Calculated properties

## Y8PtAs3Te4 in R-3m, rhombohedral
r2SCAN+rVV10 results
ΔH_f: -1.67 eV per atom

## Bi2IrVTe6 in I4/mmm, tetragonal
r2SCAN+rVV10 results
volume per atom: 27.3 Å^3/atom

## Ba6AgIn5 in Cmmm
DFT-r2SCAN results
L*: 82
CIELAB red-green coordinate a*: -1
CIELAB b*: 3
C* (CIELAB color): 4

## C14H18N12O8Zn in P-1
r2SCAN+rVV10 results
stiffness coefficient c45: -5.1 GPa
stiffness coefficient c46: 0.2 GPa
stiffness coefficient c56: 2.8 GPa

## Ti2TaN3 in I4/mmm
PET-OMAD-S (machine-learned potential) results
C44: 97.73 GPa
Poisson's ratio from the Hill-averaged bulk and shear moduli: 0.283
v_L (polycrystal): 7.164 km/s
transverse sound velocity v_t of the polycrystalline aggregate: 3.943 km/s
Debye temperature (elastic): 612.9 K

## TaNb5HgBi in Cmcm
DFT-r2SCAN results
compression modulus: 117 GPa

## CaFeO2 in C2/m, monoclinic
r2SCAN+U results
ΔH_f: -2.34 eV per atom

## Zr3NiRh2Ga3 in P-62m, hexagonal
DFT-r2SCAN results
position of the reflectivity dip: 690 nm
dip reflectivity R_dip: 53 %

## P4/nmm PrOCl (001) deposited on Fm-3m CaSe (100), lattice match 2
r2SCAN+rVV10 results
interface separation energy: 0.276 J m-2
shortest interatomic distance across the interface: 3.13 angstrom
dipole-induced potential shift at the interface: -0.0309 eV

## VPd2Al in Fm-3m, cubic
AM05 results
remark: not the ground state
lowest zone-centre optic mode frequency (negative when imaginary): 107.2 cm⁻¹

## scheelite-type ScVO4 in I41/a
GW (G₀W₀@r2SCAN) results
computed bandgap energy: 4.11 eV
lab value: ScVO4 (I41/amd): optical gap 3.49 eV (77 K, lowest band of the luminescence excitation spectrum)

## ordered Mg0.5Zn0.5S in Pmc21, orthorhombic, at 300 kelvin
DFT-r2SCAN results
50% quantile of the κ_L-weighted phonon frequency distribution for a 100 nm grain size: 81 cm⁻¹
90% quantile of the κ_L-weighted phonon frequency distribution for a 100 nm grain size: 162 cm⁻¹

## Zr2TiIr9 in P4/mmm, tetragonal
DFT-r2SCAN results
imaginary dielectric function ε_2 (interband only) at 3 eV: 25
imaginary dielectric function ε_2 (interband only) at 5 eV: 12

## IrTe6Br3 in R-3c, rhombohedral
r2SCAN and r2SCAN+rVV10 results
total (electronic + ionic) dielectric constant: 23.1

## C16H18Se2 in P-1, triclinic
DFT-HSE06 results
computed E_g^dir: 3.75 eV
computed E_g (with SOC): 3.66 eV

## HfF4 (hafnium tetrafluoride) in P42/m, tetragonal, at 600 kelvin
DFT-r2SCAN results
median phonon mean free path for heat conduction: 11 nm
median group velocity v_g of the heat carriers: 3.2 km/s
median lifetime of heat-carrying phonons: 3.2 ps

## grossular (Ca3Al2Si3O12), Al-on-Ca antisite defect (Al_Ca)
r2SCAN with HSE06 band edges results
zero-phonon transition energy for hole capture by the q = 0 defect: 6.08 eV
d_FC (hole capture, initial charge state 0): 1.62 eV
average phonon energy ⟨ħω⟩ for hole trapping at a defect of charge 0: 64 meV
Huang–Rhys factor S (lower bound, hole capture, q = 0): 25.3
ΔE_b (classical, nonradiative hole capture, q = 0): 3.07 eV
emission peak energy for radiative hole capture in charge state 0: 4.46 eV

## C14H14Cl2Zr in C2/c, monoclinic
r2SCAN+rVV10 results
n-type DOS effective mass: 12 m0
effective density of states in the conduction band at room temperature: 1e+21 cm⁻³
splitting between the lowest and second-lowest conduction bands: 0.00 eV
effective mass (holes): 3.0 m0
hole DOS mass m_dh: 4.9 m0
N_v at room temperature: 2.7e+20 cm⁻³

## monoclinic AlNbO4 in C2/m
DFT-r2SCAN results
phonon free energy at 50 K: 81 meV per atom
phonon free energy at 100 K: 80 meV per atom
phonon free energy at 200 K: 74 meV per atom
phonon free energy at 298 K: 62 meV per atom
phonon free energy at 600 K: -8 meV per atom
phonon free energy at 1000 K: -154 meV per atom

## ScRhIr2B in P4/mmm, tetragonal
DFT-r2SCAN results
principal component of the electric field gradient at the scandium site: -0.80 ×10²¹ V/m²
η of the EFG at Sc: 0.00
magnitude of C_Q(Sc): 4.27 MHz
highest-frequency Sc NQR line: 0.914 MHz
η of the EFG at Rh: 0.00

## Sr2Pd2In in C2/c, monoclinic
DFT-r2SCAN results
Eliashberg coupling constant λ: 0.17
proportion of the total e-ph coupling strength λ carried by the three lowest-lying branches: 21 %
superconducting critical temperature T_c: 0.00 K
T_c (anisotropic): 0.00 K
phonon-enhanced Sommerfeld coefficient: 4.2 mJ/(K² mol of formula units)
total DOS at the Fermi level (both spins): 0.31 per eV per atom

## MgTiPdPt in F-43m
DFT-r2SCAN results
shear modulus of elasticity: 38.7 GPa
tensile modulus: 107 GPa
Poisson's ratio: 0.39
mass per unit volume: 9.96 g/cm3
incompressibility K: 157 GPa
elastic anisotropy index Aᵁ: 4.0

## LaV2Ge2 in I4/mmm, tetragonal
DFT-r2SCAN results
imaginary dielectric function ε_2 (interband only) at 0.5 eV: 23
imaginary dielectric function ε_2 (interband only) at 0.75 eV: 28
imaginary dielectric function ε_2 (interband only) at 1 eV: 30
imaginary dielectric function ε_2 (interband only) at 1.25 eV: 21
imaginary dielectric function ε_2 (interband only) at 1.5 eV: 20
imaginary dielectric function ε_2 (interband only) at 2 eV: 19

## R-3m Bi2Se3 (0001) deposited on P-31m BaSb2O6 (11-20)
r2SCAN+rVV10 results
interface separation energy: 0.29 J m-2
shortest interatomic distance across the interface: 2.80 angstrom
dipole-induced potential shift at the interface: -0.13 eV